| Compound | Symmetry | System | Method | Remark | Result | experimental value |
|---|---|---|---|---|---|---|
| Fe$_2$O$_5$P | C2/c | 300 K | r2SCAN+U | - | a-axis phonon thermal conductivity κ$_{ph}$ 4.9 W/(m K); lattice thermal conductivity along [010] 4.5 W/(m K); phonon thermal conductivity parallel to c 3.9 W/(m K) | - |
| defect chalcopyrite cadmium gallium selenide | - | 300 K | r2SCAN+rVV10 | - | lattice thermal conductivity 4.8 W/(m K); phonon thermal conductivity of the isotopically pure crystal 4.9 W/(m K); phonon thermal conductivity for a grain size of 100 nm 2.5 W/(m K); phonon thermal diffusivity D$_{ph}$ 3.1 mm²/s; volumetric heat capacity at constant volume 1.54 MJ/(m³ K); anharmonic phonon linewidth as a percentage of phonon frequency (weighted by heat capacity) 0.95 | - |
| strontium metaniobate | C2/m | 300 K | DFT (r2SCAN) | - | a-axis phonon thermal conductivity κ$_{ph}$ 5.0 W/(m K); lattice thermal conductivity along [010] 8.8 W/(m K); phonon thermal conductivity parallel to c 3.9 W/(m K) | - |
| AgBi2RhO6 | R3 | at 300 K | DFT (r2SCAN) | - | lattice thermal conductivity 1.2 W/(m K); phonon thermal conductivity of the isotopically pure crystal 1.2 W/(m K); phonon thermal conductivity for a grain size of 100 nm 1.1 W/(m K); phonon thermal diffusivity D$_{ph}$ 0.51 mm²/s; volumetric heat capacity at constant volume 2.46 MJ/(m³ K); anharmonic phonon linewidth as a percentage of phonon frequency (weighted by heat capacity) 5.0 | - |
| Bi$_2$Te$_2$S | P2$_1$/m | 300 K | r2SCAN+rVV10 | - | lattice thermal conductivity 0.76 W/(m K); phonon thermal conductivity of the isotopically pure crystal 0.76 W/(m K); phonon thermal conductivity for a grain size of 100 nm 0.70 W/(m K); phonon thermal diffusivity D$_{ph}$ 0.61 mm²/s; volumetric heat capacity at constant volume 1.25 MJ/(m³ K); anharmonic phonon linewidth as a percentage of phonon frequency (weighted by heat capacity) 5.4 | - |
| La2Ti4O11 | C2/c | at 300 K | DFT (r2SCAN) | - | a-axis phonon thermal conductivity κ$_{ph}$ 2.2 W/(m K); lattice thermal conductivity along [010] 3.0 W/(m K); phonon thermal conductivity parallel to c 2.8 W/(m K) | - |
| LiSrGaN2 | C2/m | at 600 K | DFT (r2SCAN) | - | lattice thermal conductivity 1.6 W/(m K); phonon thermal conductivity of the isotopically pure crystal 1.6 W/(m K); phonon thermal conductivity for a grain size of 100 nm 1.4 W/(m K); phonon thermal diffusivity D$_{ph}$ 0.54 mm²/s; volumetric heat capacity at constant volume 2.99 MJ/(m³ K); anharmonic phonon linewidth as a percentage of phonon frequency (weighted by heat capacity) 5.5 | - |
| A-type yttrium oxide | P$\bar{3}$m1 | 300 K | DFT (r2SCAN) | - | lattice thermal conductivity 5.9 W/(m K); phonon thermal conductivity of the isotopically pure crystal 5.9 W/(m K); phonon thermal conductivity for a grain size of 100 nm 4.5 W/(m K); phonon thermal diffusivity D$_{ph}$ 2.4 mm²/s; volumetric heat capacity at constant volume 2.48 MJ/(m³ K); anharmonic phonon linewidth as a percentage of phonon frequency (weighted by heat capacity) 3.4 | Y2O3 (Ia-3): thermal conductivity = 12.8 W/(m K) (295 K) |
| CuGd$_3$SiS$_7$ | P6$_3$ | 600 K | DFT (r2SCAN) | - | lattice thermal conductivity 1.2 W/(m K); phonon thermal conductivity of the isotopically pure crystal 1.2 W/(m K); phonon thermal conductivity for a grain size of 100 nm 0.97 W/(m K); phonon thermal diffusivity D$_{ph}$ 0.61 mm²/s; volumetric heat capacity at constant volume 1.96 MJ/(m³ K); anharmonic phonon linewidth as a percentage of phonon frequency (weighted by heat capacity) 3.8 | - |
| Ba2P2Se6 | P21/c | at 300 K | r2SCAN+rVV10 | - | lattice thermal conductivity 1.0 W/(m K); phonon thermal conductivity of the isotopically pure crystal 1.0 W/(m K); phonon thermal conductivity for a grain size of 100 nm 0.75 W/(m K); phonon thermal diffusivity D$_{ph}$ 0.77 mm²/s; volumetric heat capacity at constant volume 1.33 MJ/(m³ K); anharmonic phonon linewidth as a percentage of phonon frequency (weighted by heat capacity) 2.4 | - |
| TiMnIrSi | F-43m | at 300 K | DFT (r2SCAN) | - | lattice thermal conductivity 18 W/(m K); phonon thermal conductivity of the isotopically pure crystal 18 W/(m K); phonon thermal conductivity for a grain size of 100 nm 11 W/(m K); phonon thermal diffusivity D$_{ph}$ 6.1 mm²/s; volumetric heat capacity at constant volume 2.87 MJ/(m³ K); anharmonic phonon linewidth as a percentage of phonon frequency (weighted by heat capacity) 0.48 | - |
| La8O8Te3Se | P4/mmm | at 300 K | DFT (r2SCAN) | - | lattice thermal conductivity 6.0 W/(m K); phonon thermal conductivity of the isotopically pure crystal 6.1 W/(m K); phonon thermal conductivity for a grain size of 100 nm 4.7 W/(m K); phonon thermal diffusivity D$_{ph}$ 3.6 mm²/s; volumetric heat capacity at constant volume 1.67 MJ/(m³ K); anharmonic phonon linewidth as a percentage of phonon frequency (weighted by heat capacity) 1.9 | - |
| LiAlPO$_5$H | P$\bar{1}$ | 300 K | DFT (r2SCAN) | - | a-axis phonon thermal conductivity κ$_{ph}$ 9.5 W/(m K); lattice thermal conductivity along [010] 12 W/(m K); phonon thermal conductivity parallel to c 8.6 W/(m K) | - |
| FeNiLaCaO$_6$ | Pc | 300 K | r2SCAN+U | - | a-axis phonon thermal conductivity κ$_{ph}$ 3.7 W/(m K); lattice thermal conductivity along [010] 3.2 W/(m K); phonon thermal conductivity parallel to c 3.5 W/(m K) | - |
| FeZnMg$_{30}$O$_{32}$ | P4/mmm | 300 K | r2SCAN+U | - | lattice thermal conductivity 26 W/(m K); phonon thermal conductivity of the isotopically pure crystal 27 W/(m K); phonon thermal conductivity for a grain size of 100 nm 12 W/(m K); phonon thermal diffusivity D$_{ph}$ 7.8 mm²/s; volumetric heat capacity at constant volume 3.30 MJ/(m³ K); anharmonic phonon linewidth as a percentage of phonon frequency (weighted by heat capacity) 0.92 | - |
| Cu$_2$Ca$_3$O$_4$Br$_2$ | I4/mmm | 300 K | r2SCAN+rVV10 | - | lattice thermal conductivity 4.0 W/(m K); phonon thermal conductivity of the isotopically pure crystal 4.1 W/(m K); phonon thermal conductivity for a grain size of 100 nm 3.4 W/(m K); phonon thermal diffusivity D$_{ph}$ 1.8 mm²/s; volumetric heat capacity at constant volume 2.29 MJ/(m³ K); anharmonic phonon linewidth as a percentage of phonon frequency (weighted by heat capacity) 3.2 | - |
| MnCo$_3$O$_8$ | R$\bar{3}$m | 300 K | r2SCAN+U+rVV10 | - | a-axis phonon thermal conductivity κ$_{ph}$ 180 W/(m K); lattice thermal conductivity along [010] 180 W/(m K); phonon thermal conductivity parallel to c 4.3 W/(m K) | - |
| Ba3Ta2MoO9 | P-3m1 | at 300 K | r2SCAN+U | metallic, and in good metals electrons carry most of the heat; the lattice part leaves out scattering by electrons, so may be too high | lattice thermal conductivity 8.5 W/(m K); phonon thermal conductivity of the isotopically pure crystal 8.5 W/(m K); phonon thermal conductivity for a grain size of 100 nm 5.6 W/(m K); phonon thermal diffusivity D$_{ph}$ 3.5 mm²/s; volumetric heat capacity at constant volume 2.45 MJ/(m³ K); anharmonic phonon linewidth as a percentage of phonon frequency (weighted by heat capacity) 1.2 | - |
| CaBiO$_5$P | P$\bar{1}$ | 300 K | DFT (r2SCAN) | - | a-axis phonon thermal conductivity κ$_{ph}$ 2.8 W/(m K); lattice thermal conductivity along [010] 2.4 W/(m K); phonon thermal conductivity parallel to c 2.8 W/(m K) | - |
| CsZn4(BO3)3 | #13 | 600 K | DFT (r2SCAN) | - | lattice thermal conductivity 1.0 W/(m K); phonon thermal conductivity of the isotopically pure crystal 1.0 W/(m K); phonon thermal conductivity for a grain size of 100 nm 0.96 W/(m K); phonon thermal diffusivity D$_{ph}$ 0.38 mm²/s; volumetric heat capacity at constant volume 2.74 MJ/(m³ K); anharmonic phonon linewidth as a percentage of phonon frequency (weighted by heat capacity) 7.4 | - |
| Sm$_2$SiO$_4$Te | Pbcm | 600 K | DFT (r2SCAN) | - | lattice thermal conductivity 1.5 W/(m K); phonon thermal conductivity of the isotopically pure crystal 1.5 W/(m K); phonon thermal conductivity for a grain size of 100 nm 1.3 W/(m K); phonon thermal diffusivity D$_{ph}$ 0.60 mm²/s; volumetric heat capacity at constant volume 2.46 MJ/(m³ K); anharmonic phonon linewidth as a percentage of phonon frequency (weighted by heat capacity) 3.7 | - |
| Ba$_4$SiP$_4$ | P$\bar{4}$3n | 300 K | r2SCAN+rVV10 | - | lattice thermal conductivity 2.4 W/(m K); phonon thermal conductivity of the isotopically pure crystal 2.4 W/(m K); phonon thermal conductivity for a grain size of 100 nm 1.3 W/(m K); phonon thermal diffusivity D$_{ph}$ 1.9 mm²/s; volumetric heat capacity at constant volume 1.26 MJ/(m³ K); anharmonic phonon linewidth as a percentage of phonon frequency (weighted by heat capacity) 2.5 | - |
| ZnBa$_2$Si$_2$O$_7$ | C2/c | 600 K | DFT (r2SCAN) | - | lattice thermal conductivity 1.8 W/(m K); phonon thermal conductivity of the isotopically pure crystal 1.8 W/(m K); phonon thermal conductivity for a grain size of 100 nm 1.5 W/(m K); phonon thermal diffusivity D$_{ph}$ 0.73 mm²/s; volumetric heat capacity at constant volume 2.50 MJ/(m³ K); anharmonic phonon linewidth as a percentage of phonon frequency (weighted by heat capacity) 5.3 | - |
| MgHgSe2 | P21/m | at 300 K | r2SCAN+rVV10 | - | lattice thermal conductivity 1.6 W/(m K); phonon thermal conductivity of the isotopically pure crystal 1.6 W/(m K); phonon thermal conductivity for a grain size of 100 nm 1.4 W/(m K); phonon thermal diffusivity D$_{ph}$ 0.99 mm²/s; volumetric heat capacity at constant volume 1.63 MJ/(m³ K); anharmonic phonon linewidth as a percentage of phonon frequency (weighted by heat capacity) 4.6 | - |
| Ba3Mg2As4 | C2/m | at 600 K | r2SCAN+rVV10 | - | a-axis phonon thermal conductivity κ$_{ph}$ 0.99 W/(m K); lattice thermal conductivity along [010] 1.5 W/(m K); phonon thermal conductivity parallel to c 0.87 W/(m K) | - |
| Sr$_3$As$_4$ | Fdd2 | 300 K | r2SCAN+rVV10 | - | lattice thermal conductivity 1.8 W/(m K); phonon thermal conductivity of the isotopically pure crystal 1.8 W/(m K); phonon thermal conductivity for a grain size of 100 nm 1.3 W/(m K); phonon thermal diffusivity D$_{ph}$ 1.3 mm²/s; volumetric heat capacity at constant volume 1.41 MJ/(m³ K); anharmonic phonon linewidth as a percentage of phonon frequency (weighted by heat capacity) 1.6 | - |
| W$_2$VAlO$_8$ | P2/c | 300 K | r2SCAN+U | - | lattice thermal conductivity 11 W/(m K); phonon thermal conductivity of the isotopically pure crystal 11 W/(m K); phonon thermal conductivity for a grain size of 100 nm 6.3 W/(m K); phonon thermal diffusivity D$_{ph}$ 3.9 mm²/s; volumetric heat capacity at constant volume 2.87 MJ/(m³ K); anharmonic phonon linewidth as a percentage of phonon frequency (weighted by heat capacity) 1.2 | - |
| Bi$_2$CaBa$_2$ | Cmc2$_1$ | 600 K | r2SCAN+rVV10 | - | a-axis phonon thermal conductivity κ$_{ph}$ 0.64 W/(m K); lattice thermal conductivity along [010] 0.46 W/(m K); phonon thermal conductivity parallel to c 0.51 W/(m K) | - |
| In$_3$LaS$_6$ | P2$_1$/m | 300 K | DFT (r2SCAN) | - | lattice thermal conductivity 1.3 W/(m K); phonon thermal conductivity of the isotopically pure crystal 1.3 W/(m K); phonon thermal conductivity for a grain size of 100 nm 1.1 W/(m K); phonon thermal diffusivity D$_{ph}$ 0.76 mm²/s; volumetric heat capacity at constant volume 1.70 MJ/(m³ K); anharmonic phonon linewidth as a percentage of phonon frequency (weighted by heat capacity) 4.3 | - |
| Sr2BiFeO6 | P21/c | at 300 K | r2SCAN+U | - | lattice thermal conductivity 3.0 W/(m K); phonon thermal conductivity of the isotopically pure crystal 3.0 W/(m K); phonon thermal conductivity for a grain size of 100 nm 2.3 W/(m K); phonon thermal diffusivity D$_{ph}$ 1.2 mm²/s; volumetric heat capacity at constant volume 2.62 MJ/(m³ K); anharmonic phonon linewidth as a percentage of phonon frequency (weighted by heat capacity) 3.5 | - |
| InGeIrO$_6$ | P$\bar{3}$1c | 600 K | DFT (r2SCAN) | - | a-axis phonon thermal conductivity κ$_{ph}$ 6.5 W/(m K); lattice thermal conductivity along [010] 6.5 W/(m K); phonon thermal conductivity parallel to c 4.7 W/(m K) | - |
| iron oxychloride | Pmmn | 300 K | r2SCAN+U+rVV10 | - | a-axis phonon thermal conductivity κ$_{ph}$ 16 W/(m K); lattice thermal conductivity along [010] 12 W/(m K); phonon thermal conductivity parallel to c 1.4 W/(m K) | - |